At the DFT-r2SCAN level, TiNiB3 (space group Cmcm) shows a bulk modulus B of 260 GPa.
According to DFT-r2SCAN, Cu3LiSi (space group Cmcm) has a bulk modulus B of 125 GPa.
At the DFT-r2SCAN level, ZnGeO3 (space group Amm2) shows a bulk modulus B of 102 GPa.
According to DFT-r2SCAN, LaErS3 (space group P21/m) has a bulk modulus B of 80 GPa.
According to PET-MAD-S 1.6+D3(BJ) (machine-learned potential), RbAlS2 (space group C2/c) has a bulk modulus B of 20 GPa.
According to DFT-PBEsol, AuAg7 (space group C2/m) has a bulk modulus B of 126 GPa.
According to DFT-r2SCAN, Sn2In3Mg3 (space group Pmmm) has a bulk modulus B of 47 GPa.
According to DFT-r2SCAN, Mn3Fe (space group Immm) has a bulk modulus B of 91 GPa.
According to DFT-r2SCAN, BiCrVTi5 (space group Amm2) has a bulk modulus B of 100 GPa.
As measured, SnMg2 (Fm-3m) has a bulk modulus of 41.3 GPa (single crystal, from measured single-crystal elastic constants). According to vdW-DF3-opt2, antifluorite SnMg2 (space group Fm-3m) has a bulk modulus B of 42 GPa.
At the PET-OMAD-S (machine-learned potential) level, Ag3VTe4 (space group P-43m) shows a bulk modulus B of 14 GPa.
According to DFT-r2SCAN, Ti3SiB (space group Cmcm) (on the lattice of Ti3SiC) has a bulk modulus B of 184 GPa.
According to DFT-HSE06, SrCa3Sn2O8 (space group Pm) has a bulk modulus B of 127 GPa.
At the DFT-r2SCAN level, Ga9As8N (space group P31m) shows a bulk modulus B of 78 GPa.
According to DFT-r2SCAN, MgV6Ge6 (space group P6/mmm) has a bulk modulus B of 144 GPa.
At the PET-OMat-S (machine-learned potential) level, Zn4Be3S6Se (space group R3m) shows a bulk modulus B of 75 GPa.
According to DFT-r2SCAN, CaPbTe2 (space group P4/mmm) has a bulk modulus B of 41 GPa.
According to DFT-r2SCAN, Al2CaO4 (space group P4_122) has a bulk modulus B of 189 GPa.
When Zr (hcp, P63/mmc) is measured, the bulk modulus is 89.8 GPa (polycrystal, 298 K). According to DFT-r2SCAN, Zr (space group R-3m) has a bulk modulus B of 93 GPa.
At the DFT-r2SCAN level, In3Co2 (space group C2/m) shows a bulk modulus B of 86 GPa.
According to DFT-PBEsol, Zn3CdMg2Te6 (space group P3m1) has a bulk modulus B of 43 GPa.
According to DFT-r2SCAN, BaSrZn2O2Te2 (space group P3m1) has a bulk modulus B of 49 GPa.
According to DFT-r2SCAN, RhCoTa4 (space group F-43m) (remark: not the ground state; doubtful) has a bulk modulus B of 179 GPa.
According to r²SCAN+rVV10, LaSr2Ba3Te6 (space group C2/m) has a bulk modulus B of 38 GPa.
According to DFT-r2SCAN, Ir4MgBa2Ge4 (space group Cmcm) has a bulk modulus B of 113 GPa.
In the lab, SrSe (Fm-3m) shows a bulk modulus of 45 GPa (powder, high-pressure X-ray diffraction). At the r²SCAN0 level, rock-salt SrSe shows a bulk modulus B of 46 GPa.
At the DFT-r2SCAN level, Pd7SbTe2 (space group I4/mmm) shows a bulk modulus B of 125 GPa.
At the DFT-r2SCAN level, CaRuO3 (space group Pnma) shows a bulk modulus B of 194 GPa.
At the DFT-r2SCAN level, In2ZnCu2S5 (space group Cm) shows a bulk modulus B of 74 GPa.
At the r²SCAN+rVV10 level, Sr6NiIr (space group C2/m) shows a bulk modulus B of 18 GPa.
According to DFT-r2SCAN, Mo3ZnN6 (space group R3m) has a bulk modulus B of 310 GPa.
At the DFT-PBEsol level, TaCu3Al (space group Cmcm) shows a bulk modulus B of 174 GPa.